Within r2SCAN+U, 2H-silver iron oxide (P6_3/mmc) (remark: without LO-TO splitting) is found to have a maximum zone-center phonon frequency (no LO-TO splitting) of 665 1/cm. When AgFeO2 (3R delafossite, R-3m) is measured, the highest zone-centre phonon is 645 cm⁻¹ (single crystal, 300 K, Raman spectroscopy). Within MACE-MPA-0 (machine-learned potential), Ga3 Sn2 (R-3m) (remark: without LO-TO splitting) is found to have a maximum zone-center phonon frequency (no LO-TO splitting) of 147 1/cm. hafnium(IV) selenide (HfSe2) (P6_3mc) was studied in rVV10 (remark: without LO-TO splitting), where its maximum zone-center phonon frequency (no LO-TO splitting) equals 217 1/cm. molybdenum monophosphide (MoP) (P-6m2) (+2.4% strain applied along the [1-100] axis) was studied in HSE06 (remark: without LO-TO splitting), where its maximum zone-center phonon frequency (no LO-TO splitting) equals 420 1/cm. Measurements on unstrained MoP (P-6m2) find a highest zone-centre phonon of 409 cm⁻¹ (single crystal, Raman at room temperature). Within r2SCAN+rVV10, Ba2 S2 Sn1 Te2 (P2_1/m) (remark: without LO-TO splitting) is found to have a maximum zone-center phonon frequency (no LO-TO splitting) of 353 1/cm. gamma-MoC (P-6m2) (+1% biaxial strain in the (10-10) plane) was studied in HSE06 (remark: without LO-TO splitting), where its maximum zone-center phonon frequency (no LO-TO splitting) equals 613 1/cm. Cs1 H2 I4 Na1 (I422) was studied in PBEsol (remark: without LO-TO splitting), where its maximum zone-center phonon frequency (no LO-TO splitting) equals 889 1/cm. Within r2SCAN, As1 Be2 P3 Si2 (C2) (remark: without LO-TO splitting) is found to have a maximum zone-center phonon frequency (no LO-TO splitting) of 586 1/cm. Ag1 F2 Na1 (P2_1/m) (-1% strain applied along the [100] axis) was studied in PBEsol (remark: without LO-TO splitting), where its maximum zone-center phonon frequency (no LO-TO splitting) equals 311 1/cm. Within HSE06, ZnSiP2 (Pna21) (remark: without LO-TO splitting) is found to have a maximum zone-center phonon frequency (no LO-TO splitting) of 512 1/cm. When ZnSiP2 (I-42d) is measured, the highest zone-centre phonon is 494 cm⁻¹ (optical phonon spectroscopy). Pd1 Pt1 Se4 (P2_1/c) was studied in r2SCAN+rVV10 (remark: without LO-TO splitting), where its maximum zone-center phonon frequency (no LO-TO splitting) equals 266 1/cm. Within r2SCAN+D3(BJ), elemental selenium (Se) (C2/m) (at 2 gigapascals) (remark: without LO-TO splitting) is found to have a maximum zone-center phonon frequency (no LO-TO splitting) of 394 1/cm. Measurements on Se (trigonal, P3121) at ambient pressure find a highest zone-centre phonon of 237 cm⁻¹ (A1 Raman).